First-principles data

Calculations on Pd2S3 (No. 63) with r2SCAN+rVV10 shifted to the HSE06 gap yield a calculated onset above band gap of 0.47 eV, an onset of direct absorption at 10 per μm of 2.08 eV, a direct absorption at 589 nm of 11 per μm and an efficiency of an ideal solar cell 0.5 μm thick by direct absorption of 20.7 %.
Calculations on C10H18N2O6Zn2 (No. 14) with r2SCAN+rVV10 yield an energy above hull of 108 meV/atom, a cohesive energy of 4.44 eV/atom and a density of 2.17 g/cm³.
With r²SCAN, we obtain for Ti5Nb3 (No. 25) a resistivity times mean free path along worst axis of 27.2 ×10⁻¹⁶ Ω m².
With r²SCAN, we obtain for Sr2MgTeO6 (C2/m) (at 300 K) an isochoric heat capacity of 2.60 MJ/(m³ K) and a cubic forces at classical thermal displacements percent of harmonic of 14.
Calculations on C42H24N4 (No. 2) with r2SCAN+rVV10 yield a mean Bader basin volume (C) of 10.2 Å³, a mean Bader basin volume (H) of 6.6 Å³ and a mean Bader basin volume (N) of 22.8 Å³.
Calculations on substitutional B on the Si site at the type-A CoSi2/Si(111) interface (impurity sheet density 1.95×10¹⁴ cm⁻²) with HSE (remark: another sort of site lies lower; a nearly equal site gives another shift; the Fermi level reaches a band edge; a lone dopant may differ; an idealized interface; the same calculation in r2SCAN failed its lab check) yield a shift of the electron barrier (doped less clean) of 0.82 eV.
With r²SCAN, we obtain for Y2Ga2Al3 (No. 12) a nearest neighbours (Ga–Ga) of 2.50 Å, a nearest neighbours (Ga–Al) of 2.62 Å and a nearest neighbours (Y–Ga) of 2.97 Å.
With r²SCAN, we obtain for TlPt2S3 (No. 164) (at T = 600 K) a lattice thermal conductivity (a) of 1.5 W/(m K), a lattice thermal conductivity (b) of 1.5 W/(m K) and a lattice thermal conductivity (c) of 0.18 W/(m K).
Calculations on TiPd4Au4 (No. 139) with r²SCAN yield a wavelength (dip in reflectance) of 520 nm and a reflectance (dip in reflectance) of 62 %.
Calculations on C3H6LiO7P (P-1) with r2SCAN+rVV10 yield an elastic constant (C45) of -0.2 GPa, an elastic constant (C46) of -1.1 GPa and an elastic constant (C56) of 1.0 GPa.
Calculations on SrSb2Te4 (No. 63) with r2SCAN+rVV10 yield a field gradient Vzz (Sr) of 4.60 ×10²¹ V/m², a field gradient's asymmetry (Sr) of 0.25, a quadrupole coupling size (Sr) of 33.9 MHz, a highest NQR line (Sr) of 5.62 MHz, a field gradient Vzz (Sb) of -4.26 ×10²¹ V/m² and a field gradient's asymmetry (Sb) of 0.08.
With r²SCAN, we obtain for CaY2Rh2 (P4/mbm) a formation energy of -0.62 eV per atom.
With HSE06 + spin-orbit coupling, we obtain for electrons as charge carriers in AgInGeSe4 (No. 82) a Seebeck coefficient at 300 K (doping 1e+18 per cm³) of -260 μV/K, a Seebeck coefficient at 300 K (doping 1e+19 per cm³) of -98 μV/K and a Seebeck coefficient at 300 K (doping 1e+20 per cm³) of -27 μV/K.
Calculations on Pb7Ti3O20 (No. 65) with r2SCAN, of the electrons alone, at long wavelengths yield a birefringence of 0.147 and a refractive index of 2.579.
Experimentally, LaNbO4 (C2/c) has an optical gap of 4.35 eV (from a fit that allows for excitons, at an unstated temperature, by diffuse reflectance, on a powder). With HISS+SOC, we obtain for LaNbO4 (I41/a) (-1.5% uniaxial strain along [001]) a calculated band gap of 6.53 eV.
With r²SCAN, we obtain for Y3Cu2In9 (No. 71) an elastic constant (C11) of 118 GPa, an elastic constant (C12) of 59.3 GPa, an elastic constant (C13) of 40.3 GPa, an elastic constant (C22) of 93.5 GPa, an elastic constant (C23) of 39.8 GPa and an elastic constant (C33) of 115 GPa.